Computed values

| Formula | Symmetry | System | Functional | Remark | Result | expt. |
|---|---|---|---|---|---|---|
| Mn2Pd8S | Immm | - | r2SCAN | - | distance to the convex hull 49 meV atom⁻¹; crystal binding energy relative to isolated atoms 4.15 eV atom⁻¹; electronic DOS g(EF) 0.36 per eV per atom; band value of the electronic specific heat coefficient 9.3 mJ/(mol K²); mass density 9.88 g cm⁻³ | - |
| IrTe₂ | C2, #5 | - | r2SCAN+rVV10 | - | distance to the convex hull 32 meV atom⁻¹; crystal binding energy relative to isolated atoms 4.51 eV atom⁻¹; electronic DOS g(EF) 0.25 per eV per atom; band value of the electronic specific heat coefficient 1.80 mJ/(mol K²); mass density 10.17 g cm⁻³; formation energy per atom including spin-orbit coupling -0.297 eV atom⁻¹ | IrTe2 (C2/m): Sommerfeld coefficient 1.8 mJ/(mol K²) (at low temperatures, from the heat capacity, on a polycrystal); IrTe2 (P-3m1): density 10.3 g/cm³ (X-ray density) |
| Co₂In₉ | P2₁/c, #14 | - | r2SCAN | - | crystal binding energy relative to isolated atoms 2.79 eV atom⁻¹; electronic DOS g(EF) 0.36 per eV per atom; band value of the electronic specific heat coefficient 9.2 mJ/(mol K²); mass density 8.24 g cm⁻³ | - |
| O₃W | Cc, #9 | - | r2SCAN+U, harmonic | - | ω_upper/ω_lower of the lowest-lying phonon gap (r2SCAN+U, 1 if none) 1.18; r2SCAN+U ZPE 76.7 meV atom⁻¹; vibrational contribution to the entropy at T = 298 K from r2SCAN with a Hubbard U correction 72.4 J/(mol K) | O3W (P21/c): standard entropy 75.9 J/(mol K) (298 K) |
| CuGa₂Ir₂MnTi₂ | P4̄m2, #115 | - | PBEsol+DMFT | - | electronic specific heat coefficient 6.888 mJ/(mol K²) | - |
| AlCo₄Fe₃ | Im3̄m, #229 | - | r2SCAN, quasi-harmonic to first order, at constant pressure, with the electrons' part, if any | - | heat capacity at constant pressure at 300 K (r2SCAN) 180.8 J/(mol K) | - |
| Ga₃NiSc₃Si₂ | P6̄2m, #189 | - | r2SCAN | - | distance to the convex hull 33 meV atom⁻¹; crystal binding energy relative to isolated atoms 4.55 eV atom⁻¹; electronic DOS g(EF) 0.39 per eV per atom; band value of the electronic specific heat coefficient 8.37 mJ/(mol K²); mass density 5.23 g cm⁻³ | - |
| MnMo₇ | P4/mmm, #123 | (100) in-plane biaxial strain of +1.6% | PBEsol+DMFT | - | electronic specific heat coefficient 31.752 mJ/(mol K²) | - |
| AlZn₃Zr₂ | Fmmm, #69 | - | r2SCAN | - | distance to the convex hull 14 meV atom⁻¹; crystal binding energy relative to isolated atoms 3.66 eV atom⁻¹; electronic DOS g(EF) 0.44 per eV per atom; band value of the electronic specific heat coefficient 6.18 mJ/(mol K²); mass density 6.51 g cm⁻³ | - |
| CeCu₂P₂Rb | P3̄m1, #164 | - | r2SCAN | - | distance to the convex hull 0.0 meV atom⁻¹; crystal binding energy relative to isolated atoms 4.03 eV atom⁻¹; electronic DOS g(EF) 0.28 per eV per atom; band value of the electronic specific heat coefficient 3.96 mJ/(mol K²); mass density 5.24 g cm⁻³ | - |
| LiLuCuAl | F-43m | - | r2SCAN | - | distance to the convex hull 18 meV atom⁻¹; crystal binding energy relative to isolated atoms 3.70 eV atom⁻¹; electronic DOS g(EF) 0.11 per eV per atom; band value of the electronic specific heat coefficient 1.04 mJ/(mol K²); mass density 7.02 g cm⁻³ | - |
| La5Sc4Ga4 | I4/m | - | r2SCAN | - | distance to the convex hull 51 meV atom⁻¹; crystal binding energy relative to isolated atoms 4.08 eV atom⁻¹; electronic DOS g(EF) 0.80 per eV per atom; band value of the electronic specific heat coefficient 24.4 mJ/(mol K²); mass density 5.30 g cm⁻³ | - |
| MnS₆Ti₂ | C2/m, #12 | - | r2SCAN+rVV10, harmonic | - | upper-to-lower edge frequency ratio of the lowest phonon band gap (r2SCAN, 1 if no gap) 1; ZPVE (r²SCAN) 43.7 meV atom⁻¹; DFT (r2SCAN) vibrational entropy at T = 298 K 236.7 J/(mol K) | - |
| AlC₂Ta₂Ti₃ | P3m1, #156 | fixed Zr₃Ta₂AlC₂ cell | PBEsol+DMFT | - | electronic specific heat coefficient 25.568 mJ/(mol K²) | - |
| CN₂NbTa₂ | Ama2, #40 | - | PBEsol+DMFT | - | electronic specific heat coefficient 3.138 mJ/(mol K²) | - |
| NiRuSc₂ | Fm3̄m, #225 | - | r2SCAN | - | lowest zone-centre optic mode frequency (negative when imaginary) 166.1 cm^-1; mean linear thermal expansivity at 300 K 8.897 ×10⁻⁶ K⁻¹; Grüneisen coefficient at a temperature of 300 K 1.494; Cp(300 K) 95.20 J/(mol K); entropy (298.15 K) 120.88 J/(mol K) | - |
| BaCaPb | Pnma, #62 | - | r2SCAN | - | S_vib at 50 K 32.1 J/(mol K); S_vib at 100 K 70.5 J/(mol K); S_vib at 200 K 117.9 J/(mol K); S_vib at 298 K 147.0 J/(mol K); S_vib at 600 K 198.6 J/(mol K); S_vib at 1000 K 236.7 J/(mol K) | - |
| Ca₃O₇Sn₂ | Cmc2₁, #36 | - | r2SCAN | - | molar heat capacity at constant volume at 50 K 29 J/(mol K); molar heat capacity at constant volume at 100 K 97 J/(mol K); molar heat capacity at constant volume at 200 K 192 J/(mol K); molar heat capacity at constant volume at 298 K 238 J/(mol K); molar heat capacity at constant volume at 600 K 281 J/(mol K); molar heat capacity at constant volume at 1000 K 293 J/(mol K) | - |
| Mn3Ru4Ga | Pmmm | - | r2SCAN | - | distance to the convex hull 26 meV atom⁻¹; crystal binding energy relative to isolated atoms 4.92 eV atom⁻¹; electronic DOS g(EF) 0.57 per eV per atom; band value of the electronic specific heat coefficient 10.72 mJ/(mol K²); mass density 9.91 g cm⁻³ | - |
| Nb₃NiS₆ | P6₃22, #182 | - | r2SCAN | - | distance to the convex hull 0.0 meV atom⁻¹; crystal binding energy relative to isolated atoms 5.36 eV atom⁻¹; electronic DOS g(EF) 0.37 per eV per atom; band value of the electronic specific heat coefficient 8.6 mJ/(mol K²); mass density 5.04 g cm⁻³ | density 5.15 g/cm³ (X-ray) |
| Al₂Pt₈Ta | C2/m, #12 | - | r2SCAN | - | distance to the convex hull 73 meV atom⁻¹; crystal binding energy relative to isolated atoms 6.24 eV atom⁻¹; electronic DOS g(EF) 0.58 per eV per atom; band value of the electronic specific heat coefficient 15.0 mJ/(mol K²); mass density 17.91 g cm⁻³; formation energy per atom including spin-orbit coupling -0.702 eV atom⁻¹ | - |
| Au₂Pd₃ | P2₁/m, #11 | - | r2SCAN | - | distance to the convex hull 34 meV atom⁻¹; crystal binding energy relative to isolated atoms 3.88 eV atom⁻¹; electronic DOS g(EF) 1.13 per eV per atom; band value of the electronic specific heat coefficient 13.30 mJ/(mol K²); mass density 14.8 g cm⁻³; formation energy per atom including spin-orbit coupling -0.065 eV atom⁻¹ | - |
| Ta2NbPd8 | C2/m | - | r2SCAN | - | distance to the convex hull 74 meV atom⁻¹; crystal binding energy relative to isolated atoms 5.41 eV atom⁻¹; electronic DOS g(EF) 0.58 per eV per atom; band value of the electronic specific heat coefficient 15.1 mJ/(mol K²); mass density 12.68 g cm⁻³; formation energy per atom including spin-orbit coupling -0.395 eV atom⁻¹ | - |
| Co₂CuLa₂ | Immm, #71 | - | r2SCAN | - | distance to the convex hull 87 meV atom⁻¹; crystal binding energy relative to isolated atoms 4.26 eV atom⁻¹; electronic DOS g(EF) 0.58 per eV per atom; band value of the electronic specific heat coefficient 6.85 mJ/(mol K²); mass density 7.63 g cm⁻³ | - |
| D022 Al₃V | - | - | PBEsol+DMFT | - | electronic specific heat coefficient 3.156 mJ/(mol K²) | - |
| AgLaSb₂ | P4/nmm, #129 | - | PBEsol+SOC | - | EPC constant λ 0.31; relative contribution of the three lowest phonon branches to λ 13 %; superconducting critical temperature Tc 0.00 K; anisotropic superconducting transition temperature 0.18 K; phonon-enhanced Sommerfeld coefficient 4.3 mJ/(K² mol of formula units); N(EF) for both spins 0.34 per eV per atom | electron–phonon coupling constant 0.34 (single crystal, by McMillan's formula, McMillan formula with onset Tc = 0.29 K), superconducting temperature 0.27 K (within the charge-density-wave state, by relaxation calorimetry, on a single crystal), Sommerfeld coefficient 1.948 mJ/(mol K²) (within the charge-density-wave state, above 1 K, by relaxation calorimetry, on a single crystal) |
| NiSbSe₄ | C2/m, #12 | at 2 GPa | PBEsol+DMFT | - | electronic specific heat coefficient 11.922 mJ/(mol K²) | - |
| β-Ge₂Mo | - | - | r2SCAN | - | molar heat capacity at constant volume at 50 K 12.6 J/(mol K); molar heat capacity at constant volume at 100 K 42.3 J/(mol K); molar heat capacity at constant volume at 200 K 63.9 J/(mol K); molar heat capacity at constant volume at 298 K 69.6 J/(mol K); molar heat capacity at constant volume at 600 K 73.5 J/(mol K); molar heat capacity at constant volume at 1000 K 74.4 J/(mol K) | - |
| In₆Y₅ | Immm, #71 | - | r2SCAN | - | distance to the convex hull 100 meV atom⁻¹; crystal binding energy relative to isolated atoms 3.70 eV atom⁻¹; electronic DOS g(EF) 0.63 per eV per atom; band value of the electronic specific heat coefficient 16.4 mJ/(mol K²); mass density 6.22 g cm⁻³ | - |
| AsNi₅Te₂ | I4/mmm, #139 | - | PBEsol+DMFT | - | electronic specific heat coefficient 16.272 mJ/(mol K²) | - |
| InVO4 | Cmcm | - | r2SCAN | - | mean linear thermal expansivity at 300 K 5.657 ×10⁻⁶ K⁻¹; Grüneisen coefficient at a temperature of 300 K 0.612; Cp(300 K) 110.10 J/(mol K); entropy (298.15 K) 114.06 J/(mol K) | - |
| amorphous Fe50Co31B13C6 | - | - | r2SCAN | a learned potential made the glass | S_vib(300 K) 3.05 k_B per atom; ZPVE 47.6 meV atom⁻¹ | - |